Computed values

## Ga5SbAs4 in I-4m2, tetragonal
r²SCAN results
volume: 23.9 Å³ per atom

## A15 V3Pd in Pm-3n, cubic
HSE results
formation energy: -0.17 eV per atom

## Rb2TeSe2 in Imm2, orthorhombic
r2SCAN+rVV10 results
mean Bader basin volume (Rb): 28.2 Å³
mean Bader basin volume (Te): 33.8 Å³
mean Bader basin volume (Se): 37.8 Å³

## Ba2MgBi2 in Cmc21
r2SCAN+SOC results
remark: The undoped crystal's own electrons and holes change the coefficient by 10 μV/K or more up to 10¹⁸ per cm³ at 600 K and up to 10¹⁹ at 900 K, and the second set's often at heavier doping and lower temperature too. Those values hang on the gap, and on giving electrons and holes the same relaxation time. r2SCAN usually makes a gap too narrow. HSE06 gives these bands a gap of 0.47 eV
undoped Seebeck coefficient with scattering by density of states (600 K): -120 μV/K
undoped Seebeck coefficient with scattering by density of states (900 K): -110 μV/K

## C4H5LiO6 in P21, holes
r2SCAN+SOC results
remark: The holes are so heavy that they may hop rather than move in bands, which the calculation assumes
Seebeck coefficient at 600 K (doping 1e+18 per cm³): 829 μV/K
Seebeck coefficient at 600 K (doping 1e+19 per cm³): 630 μV/K
Seebeck coefficient at 600 K (doping 1e+20 per cm³): 432 μV/K
Seebeck coefficient at 600 K (doping 1e+21 per cm³): 230 μV/K

## Zr3AlC2 MAX phase in P63/mmc, Al 2p core level, reference: aluminium, in space group 225
r²SCAN results
binding energy from the Fermi level: 71.72 eV
binding energy shift: -0.98 eV
initial state part of the shift: -1.02 eV
screening part of the shift: 0.03 eV

## Ba8Pt3Cu in R-3m, rhombohedral
r2SCAN+rVV10 results
wavelength (dip in reflectance): 430 nm
reflectance (dip in reflectance): 12 %

## bismuth chromite (BiCrO3) in Pnma, orthorhombic
r2SCAN+U results
volume: 11.7 Å³ per atom
measured: BiCrO3 (C2/c): volume 11.78 Å³/atom (7 K, diffraction)

## AuGeTe in Pmn2_1, orthorhombic
r2SCAN+rVV10 results
exfoliation energy: 23.4 meV/Å²
exfoliation energy without the dispersion term: 6.31 meV/Å²

## aluminum fluoride (AlF3) in Cmmm, orthorhombic
r²SCAN results
mean Bader charge (Al): 2.65 e
mean Bader charge (F): -0.88 e

## Hf6In2S in Fm-3m, cubic
r²SCAN results
bulk over shear modulus: 2.19
longitudinal sound speed: 4.01 km/s
transverse sound speed: 2.14 km/s
mean sound speed: 2.39 km/s
Debye temperature: 256 K
minimum lattice thermal conductivity: 0.60 W/(m K)

## AlB2-type holmium diboride
r²SCAN results
reflectance (450 nm): 29 %
reflectance (550 nm): 34 %
reflectance (633 nm): 36 %
reflectance (650 nm): 36 %